scandium trialuminide (P6₃/mmc, hexagonal)
functional: r²SCAN
electron-phonon coupling strength: 0.19
Σλ_ν/λ for the three lowest phonon branches (ν = 1–3): 12 %
superconducting critical temperature Tc: 0.00 K
Tc^aniso: 0.00 K
γ (with electron-phonon mass enhancement): 2.7 mJ/(K² mol of formula units)
spin-summed density of states at the Fermi energy: 0.24 per eV per atom

NaPt₃B (P6/mmm, hexagonal)
functional: r²SCAN
electron-phonon coupling strength: 0.21
Σλ_ν/λ for the three lowest phonon branches (ν = 1–3): 31 %
superconducting critical temperature Tc: 0.00 K
Tc^aniso: 0.00 K
γ (with electron-phonon mass enhancement): 3.9 mJ/(K² mol of formula units)
spin-summed density of states at the Fermi energy: 0.28 per eV per atom

Ca3Ga5 (Cmcm)
functional: r²SCAN
electron-phonon coupling strength: 0.25
Σλ_ν/λ for the three lowest phonon branches (ν = 1–3): 9 %
superconducting critical temperature Tc: 0.00 K
Tc^aniso: 0.00 K
γ (with electron-phonon mass enhancement): 5.8 mJ/(K² mol of formula units)
spin-summed density of states at the Fermi energy: 0.25 per eV per atom

NbW₅ (Cmmm, orthorhombic)
functional: PBEsol + spin-orbit coupling
electron-phonon coupling strength: 0.21
Σλ_ν/λ for the three lowest phonon branches (ν = 1–3): 18 %
superconducting critical temperature Tc: 0.00 K
Tc^aniso: 0.00 K
γ (with electron-phonon mass enhancement): 6.7 mJ/(K² mol of formula units)
spin-summed density of states at the Fermi energy: 0.39 per eV per atom

rock-salt thorium monoarsenide
functional: r²SCAN
electron-phonon coupling strength: 0.40
Σλ_ν/λ for the three lowest phonon branches (ν = 1–3): 75 %
superconducting critical temperature Tc: 0.23 K
Tc^aniso: 0.33 K
McMillan superconducting critical temperature: 0.27 K
Tc (Allen-Dynes): 0.27 K

BiPdSe (P2₁3, cubic)
functional: PBEsol + spin-orbit coupling
electron-phonon coupling strength: 0.40
Σλ_ν/λ for the three lowest phonon branches (ν = 1–3): 13 %
superconducting critical temperature Tc: 0.21 K
Tc^aniso: 0.25 K
McMillan superconducting critical temperature: 0.25 K
Tc (Allen-Dynes): 0.25 K
experiment: superconducting temperature 1 K

tetradymite-type Hf₂PTe₂
functional: PBEsol + spin-orbit coupling
electron-phonon coupling strength: 0.37
Σλ_ν/λ for the three lowest phonon branches (ν = 1–3): 31 %
superconducting critical temperature Tc: 0.12 K
Tc^aniso: 0.14 K
McMillan superconducting critical temperature: 0.14 K
Tc (Allen-Dynes): 0.14 K

D019 Fe3Ge (P63/mmc)
functional: GGA-PBEsol
λep (minority spin): 0.47
minority-spin transport electron-phonon coupling constant: 0.46

TaO (Pm-3m)
functional: r²SCAN
electron-phonon coupling strength: 0.50
Σλ_ν/λ for the three lowest phonon branches (ν = 1–3): 27 %
superconducting critical temperature Tc: 1.5 K
Tc^aniso: 1.7 K
McMillan superconducting critical temperature: 1.7 K
Tc (Allen-Dynes): 1.7 K

MAX-phase Ti₂GeC
functional: r²SCAN
electron-phonon coupling strength: 0.36
Σλ_ν/λ for the three lowest phonon branches (ν = 1–3): 29 %
superconducting critical temperature Tc: 0.18 K
Tc^aniso: 0.48 K
McMillan superconducting critical temperature: 0.22 K
Tc (Allen-Dynes): 0.22 K
experiment: superconducting temperature 9.8 K (electrical resistance)

CuTe2 (Pa-3)
functional: PBEsol + spin-orbit coupling
electron-phonon coupling strength: 0.49
Σλ_ν/λ for the three lowest phonon branches (ν = 1–3): 16 %
superconducting critical temperature Tc: 0.66 K
Tc^aniso: 0.67 K
McMillan superconducting critical temperature: 0.75 K
Tc (Allen-Dynes): 0.77 K
experiment: electron–phonon coupling constant 0.5 (by McMillan's formula, from Tc and the Debye temperature), superconducting temperature 1.3 K (roughly, by transport and specific heat, on a single crystal)

Ca2Rh2Al (Immm)
functional: r²SCAN
electron-phonon coupling strength: 0.26
Σλ_ν/λ for the three lowest phonon branches (ν = 1–3): 47 %
superconducting critical temperature Tc: 0.00 K
Tc^aniso: 0.00 K
γ (with electron-phonon mass enhancement): 6.5 mJ/(K² mol of formula units)
spin-summed density of states at the Fermi energy: 0.43 per eV per atom